Calculated properties

EuZnAsF (P4/nmm, no. 129) was studied in hybrid DFT (HSE06), where its calculated least direct gap equals 1.34 eV.
Within hybrid DFT (HSE06), vanadium dioxide(M) is found to have a calculated least direct gap of 1.54 eV.
Ag<sub>7</sub>CuMnGa<sub>7</sub>O<sub>8</sub>S<sub>8</sub> (P1, no. 1) was studied in hybrid DFT (HSE06), where its calculated least direct gap equals 0.87 eV.
Within hybrid DFT (HSE06), Na<sub>6</sub>Be<sub>8</sub>O<sub>11</sub> (P-1, no. 2) is found to have a calculated least direct gap of 5.40 eV.
Within hybrid DFT (HSE06), ZnGa<sub>2</sub>GeN<sub>4</sub> (I-42m, no. 121) is found to have a calculated least direct gap of 3.04 eV. Experimentally, ZnGa2GeN4 (alloy, P63mc) has a band gap of 3.02 eV.
ordered CdSn<sub>0.5</sub>Si<sub>0.5</sub>P<sub>2</sub> (I-4, no. 82) was studied in hybrid DFT (HSE06), where its calculated least direct gap equals 1.98 eV.
Within hybrid DFT (HSE06), Cs<sub>2</sub>NaTiF<sub>6</sub> (C2/m, no. 12) is found to have a calculated least direct gap of 3.26 eV.
Within hybrid DFT (HSE06), TlAg<sub>3</sub>VSe<sub>4</sub> (P-43m, no. 215) is found to have a calculated least direct gap of 1.63 eV.
Within r2SCAN+rVV10, MgPu2Br6 (C2/m) is found to have a calculated least direct gap of 0.21 eV and a calculated band gap with spin-orbit coupling of 0.13 eV.
Ba<sub>2</sub>BiNbO<sub>6</sub> (Cmc2<sub>1</sub>, no. 36) was studied in LAK, where its calculated least direct gap equals 3.19 eV. Experiment gives Ba2BiNbO6 (double perovskite, R-3) a smallest direct gap of 3.24 eV (film, UV-vis transmission and reflection).
Within DFT (r2SCAN), ordered BeGeSb<sub>0.5</sub>As<sub>1.5</sub> (C2, no. 5) is found to have a calculated least direct gap of 0.99 eV.
Within r2SCAN+rVV10, KTl<sub>2</sub>Sn<sub>2</sub>Br<sub>7</sub> (Imm2, no. 44) is found to have a calculated least direct gap of 1.92 eV and a calculated band gap with spin-orbit coupling of 1.73 eV.
Within DFT (r2SCAN), NaCoHfS<sub>3</sub> (P2<sub>1</sub>/m, no. 11) is found to have a calculated least direct gap of 0.67 eV and a calculated band gap with spin-orbit coupling of 0.19 eV.
Within hybrid DFT (HSE06), Cu<sub>11</sub>Mg<sub>4</sub>O<sub>15</sub> (Pm, no. 6) is found to have a calculated least direct gap of 3.06 eV.
GdLuO<sub>3</sub> (R-3, no. 148) was studied in hybrid DFT (HSE06), where its calculated least direct gap equals 5.82 eV.
Within DFT (r2SCAN), SrCa2WN4 (Pbca) is found to have a calculated least direct gap of 3.04 eV and a calculated band gap with spin-orbit coupling of 3.02 eV.
Within r2SCAN+rVV10, Tl4Ta2S11 (P-1) is found to have a calculated least direct gap of 1.64 eV and a calculated band gap with spin-orbit coupling of 1.54 eV.
CuBe<sub>2</sub>GaTe<sub>4</sub> (I-42m, no. 121) was studied in hybrid DFT (HSE06), where its calculated least direct gap equals 2.34 eV, its calculated band gap with spin-orbit coupling equals 1.35 eV and its calculated least direct gap with spin-orbit coupling equals 2.06 eV.
MnScF<sub>7</sub> (P2<sub>1</sub>, no. 4) was studied in r2SCAN+U, where its calculated least direct gap equals 3.09 eV.
Within DFT (r2SCAN), Ti2FeNiSb2 (R3m) is found to have a calculated least direct gap of 1.25 eV and a calculated band gap with spin-orbit coupling of 1.09 eV.
SrHgF5 (C2/c) was studied in DFT (r2SCAN), where its calculated least direct gap equals 0.33 eV and its calculated band gap with spin-orbit coupling equals 0.33 eV.
C<sub>14</sub>H<sub>14</sub>BrNO<sub>5</sub> (P2<sub>1</sub>, no. 4) was studied in r2SCAN+rVV10, where its calculated least direct gap equals 3.10 eV.
Nd<sub>3</sub>NTe<sub>3</sub> (Pnma, no. 62) was studied in hybrid DFT (HSE06) (remark: 4f levels left out), where its calculated least direct gap equals 1.15 eV and its calculated band gap with spin-orbit coupling equals 0.99 eV.
Cr<sub>3</sub>TeBr<sub>7</sub> (P3m1, no. 156) was studied in hybrid DFT (HSE06), where its calculated least direct gap equals 2.40 eV and its calculated band gap with spin-orbit coupling equals 2.15 eV.
CoAuS2 (P63/mmc) was studied in hybrid DFT (HSE06), where its calculated least direct gap equals 2.33 eV, its calculated band gap with spin-orbit coupling equals 1.17 eV and its calculated least direct gap with spin-orbit coupling equals 2.31 eV.
Within HSEsol, double perovskite Ca<sub>2</sub>AlTaO<sub>6</sub> is found to have a calculated least direct gap of 6.04 eV.
Within hybrid DFT (HSE06), Lu3O4Br (Cmcm) is found to have a calculated least direct gap of 5.72 eV and a calculated band gap with spin-orbit coupling of 5.62 eV.
EuZnSbF (P4/nmm, no. 129) was studied in hybrid DFT (HSE06), where its calculated least direct gap equals 0.54 eV.
Au3(AsF6)2F6 (P21/c) was studied in hybrid DFT (HSE06), where its calculated least direct gap equals 2.72 eV and its calculated band gap with spin-orbit coupling equals 2.56 eV.
cadmium telluride (P6<sub>4</sub>22, no. 181) was studied in hybrid DFT (HSE06), where its calculated least direct gap equals 1.08 eV and its calculated band gap with spin-orbit coupling equals 0.81 eV. As measured, CdTe (F-43m) has a band gap of 1.47 eV (direct). As measured, CdTe (zincblende, F-43m) has a band gap of 1.4 eV.
cristobalite-type boron phosphate was studied in hybrid DFT (HSE06), where its calculated least direct gap equals 9.77 eV.
CsLiSi2O5 (P21) was studied in hybrid DFT (HSE06), where its calculated least direct gap equals 6.74 eV and its calculated band gap with spin-orbit coupling equals 6.64 eV.